Calculated properties

Rb2ZrCl2I4 (C2/m, no. 12), (001) face, thickness t = 12.8 Å
functional: r²SCAN
CBM depth below vacuum: 3.54 eV

C14H14N4O2 (P-1)
functional: HSE
theoretical electronic band gap: 4.84 eV

Fe2Co13 intermetallic (P-1, no. 2), (120) face, terminated by Fe2Co13 over Fe2Co13
functional: r²SCAN
work function Φ: 5.08 eV

α-quartz SiO2, substitutional hydrogen impurity at the oxygen site
functional: r2SCAN with HSE06 band edges
(+/0) charge transition level above the VBM: 4.98 eV
(+/0) charge transition level below the CBM: 2.80 eV
(0/−) charge transition level above the VBM: 5.28 eV
(0/−) charge transition level below the CBM: 2.50 eV

calcium iridium silicide Ca3Ir3Si8 (F-43m, no. 216), 193Ir Mössbauer spectrum
functional: r²SCAN
Ir Mössbauer shift δ (w.r.t. Ir metal): 0.35 mm/s

barium copper vanadium fluoride Ba2Cu2VF12 (P-1, no. 2)
functional: r2SCAN+U
E_above_hull: 6 meV per atom
ρ: 4.93 g/cc

cerium iron chloride CeFe2Cl8 (C2/m, no. 12)
functional: r2SCAN+U+rVV10
E_above_hull: 140 meV per atom
ρ: 2.98 g/cc

Fe7Ir intermetallic (P4/mmm, no. 123), neutral iridium monovacancy, in the iridium-rich limit
functional: r²SCAN
energy of formation with atoms fixed at their unrelaxed positions: 3.52 eV
change in total magnetic moment: -0.5 μB

Fe12VO4(PO4)7 (P1, no. 1)
functional: r2SCAN+U
modulus of elasticity in shear: 41 GPa
elastic modulus (E): 108 GPa

Rh2Cu3Ni3 intermetallic (Pmmn, no. 59), 2/2 SL
functional: GGA-PBEsol
cell volume per atom: 11.6 Å3/atom

C16H20Cl2CuN8O6 (P-1)
functional: r2SCAN+rVV10
3d-projected electron count per Cu site in the occupied bands: 9.3
band center ε_3d − E_VBM of occupied Cu states: -2.09 eV
2p-projected electron count per C site in the occupied bands: 2.4
band center ε_2p − E_VBM of occupied C states: -5.84 eV
2p-projected electron count per O site in the occupied bands: 4.7
band center ε_2p − E_VBM of occupied O states: -3.65 eV

tantalum silicide Ta2Si (I4/mcm, no. 140), (110) face, terminated by 2 Ta over Ta and, on the other side, terminated by Ta over 2 Si
functional: r²SCAN
average surface energy: 3.06 J m⁻²
average isotropic surface stress (positive = tensile): 1.4 N/m

Cs2KHfOF5 (I4mm, no. 107)
functional: r²SCAN
effective mass of electrons: 0.49 m_e

Ga3Al2N4P (R3m, no. 160), (10-10) in-plane biaxial strain of -0.5%
functional: HSE
electronic DOS in a window of about ±0.2 eV centered on the Fermi energy: 0.047 states/eV per atom
total energy per atom referenced to zero strain: 0.690 meV per atom
mean biaxial stress (tension positive): -1.789 GPa

Ca3(BO3)2 (R-3c, no. 167)
functional: r2SCANh
E_f: -3.16 eV per atom
measured: formation enthalpy -3420 kJ/mol (298 K)

GaNb3N6 (Pna21)
functional: r²SCAN
E_f: -0.88 eV per atom

scheelite ZrGeO4, (001) in-plane biaxial strain of -1.5%
functional: HSE
remark: without LO-TO splitting
highest phonon wavenumber at q = 0 (without LO–TO splitting): 831 cm⁻¹
measured: unstrained ZrGeO4 (I41/a): highest zone-centre phonon 802 cm⁻¹ (powder, Raman spectroscopy)

V12IrPt3 (Pmmm)
functional: r²SCAN
density of states at the Fermi energy including spin-orbit interaction: 1.07 per eV per atom
cohesive energy including spin-orbit coupling: 5.36 eV per atom

Na2H11PO8 (Pmn21, no. 31), +3% [100] uniaxial strain, lateral dimensions fixed
functional: HSE06+D3(BJ)
theoretical lowest direct bandgap: 7.071 eV

strontium gold silicide SrAuSi (P63/mmc, no. 194)
functional: PET-OMat-S (machine-learned potential)
E_f: -0.65 eV per atom

hcp Y (P63/mmc)
functional: rev-vdW-DF2
second-order elastic constant C11: 68.8 GPa
second-order elastic constant C13: 23.9 GPa
measured: C11 77.9 GPa (hcp, single crystal, 300 K), C13 21 GPa

Sc3Ag2Zn7 intermetallic (R-3m, no. 166)
functional: r²SCAN
ε_2 at 3 eV excluding the intraband (Drude) term: 10
ε_2 at 5 eV excluding the intraband (Drude) term: 8.9

C10H20MnO12 (P-1, no. 2)
functional: r2SCAN+U+rVV10
elastic constant C44: 14.6 GPa
elastic constant C55: 23.9 GPa
elastic constant C66: 17.6 GPa
elastic constant C14: -5.0 GPa
elastic constant C15: 13.8 GPa
elastic constant C16: -13.2 GPa

BaScF6 (R-3m)
functional: r²SCAN
bare intraband plasma frequency ħω_p: 1.10 eV
minimum unscreened plasma energy over polarizations: 0.36 eV
lowest bulk plasmon energy: 1.51 eV
spectral width of the transmission window above the plasmon: 6.67 eV
solar absorptivity of the opaque material: 81 %
visible light transmittance of a 10 nm film: 99 %

Al3O3N (R-3m), Al vacancy, site 3a at 0 0 0, in the growth that favours it most
functional: r2SCAN with HSE06 band edges
remark: further charges may be stable
defect formation energy at mid-gap: 2.87 eV

Hf3ZrNi4 intermetallic (Pmm2, no. 25)
functional: r²SCAN
ρ: 11.09 g/cc
energy relative to competing phases: 1 meV per atom
atomization energy per atom: 5.91 eV per atom
total DOS at the Fermi energy: 0.53 per eV per atom

LiSn2As2 (R-3m)
functional: PBE0
cell volume per atom: 23.8 Å3/atom

AgScP2S6 (P-31c, no. 163)
functional: r2SCAN+rVV10
mean linear expansion coefficient α at 100 K: 12.7 10⁻⁶/K
mean linear expansion coefficient α at 200 K: 15.6 10⁻⁶/K
mean linear expansion coefficient α at room temperature: 16.5 10⁻⁶/K
mean linear expansion coefficient α at 400 K: 16.9 10⁻⁶/K
mean linear expansion coefficient α at 500 K: 17.2 10⁻⁶/K
mean linear expansion coefficient α at 700 K: 17.3 10⁻⁶/K

titanium tin oxide TiSnO4 (Cmmm, no. 65)
functional: derived from AMSET without the carriers' screening of phonons (r2SCAN's bands fitted to HSE06's, with spin-orbit coupling), and from the phonons' Boltzmann equation (r2SCAN+U)
maximum p-type thermoelectric figure of merit at 900 K (κ_L scaled from 300 K): 0.066

sodium gold titanium selenide NaAu3TiSe4 (P-43m, no. 215)
functional: r2SCAN+rVV10
theoretical electronic band gap: 0.38 eV

Ba(110)/diamond-type C(111)
functional: r2SCAN+rVV10 with HSE06 band edges
n-SBH: 3.39 eV

W2Rh3Zn (P4/mmm), (100) surface, ending in 3 Rh over W2Zn
functional: r²SCAN
work function Φ: 4.08 eV